First-principles data

Q: What does PW91 give for hcp scandium (under 3 GPa pressure)?
A: The volume is 23 Å³ per atom.
Measurements on Sc (P63/mmc) at ambient pressure find a volume of 24.81 Å³/atom (diffraction).

Q: What does r2SCAN give for Co7Ni in #129?
A: The volume is 11 Å³ per atom.

Task: estimate the r2SCAN result for Al2UO6 in #12.
Answer: volume 11 Å³ per atom

Q: What does PBEsol give for HfSiC2 in P3m1 (at 6 GPa)?
A: The volume is 13 Å³ per atom.

Q: What does HSEsol give for YAgSn2Se4 in #12?
A: The volume is 26 Å³ per atom.

Task: estimate the PBEsol result for CsCl-type TiFe.
Answer: volume 12 Å³ per atom
Measurements on it find a volume of 13.18 Å³/atom (diffraction).

Task: estimate the PBE result for ScAlN2 in #115 ((001) in-plane biaxial strain of +2%).
Answer: volume 13 Å³ per atom

Task: estimate the r2SCAN result for K2Ce(PO4)2 in #141.
Answer: volume 16 Å³ per atom
Experiment gives it a volume of 15.86 Å³/atom (diffraction).

Q: What does MACE-MPA-0 (machine-learned potential) give for ZrTaC2 in #123 (SL with (m, n) = (1, 1))?
A: The volume is 12 Å³ per atom.

Q: What does r2SCAN give for ZnAl3 in #221?
A: The volume is 16 Å³ per atom.

Task: estimate the r²SCAN+rVV10 result for Be3Te2Cl2 in #122.
Answer: volume 23 Å³ per atom

Task: estimate the PBEsol result for hcp rhenium in #194.
Answer: volume 15 Å³ per atom
In the lab, Re (P63/mmc) shows a volume of 14.71 Å³/atom (diffraction).

Q: What does r²SCAN+rVV10 give for PbPdF8 in #2?
A: The volume is 13 Å³ per atom.

Task: estimate the MACE-MPA-0 (machine-learned potential) result for NiAs-type ScTe in P63/mmc (-1.2% uniaxial strain along [0001]).
Answer: volume 26 Å³ per atom

Task: estimate the r²SCAN+rVV10 result for Ra2RuBr6 in #225.
Answer: volume 29 Å³ per atom

Q: What does r2SCAN give for rock-salt BaO in Fm-3m (at 1.5 GPa)?
A: The volume is 21 Å³ per atom.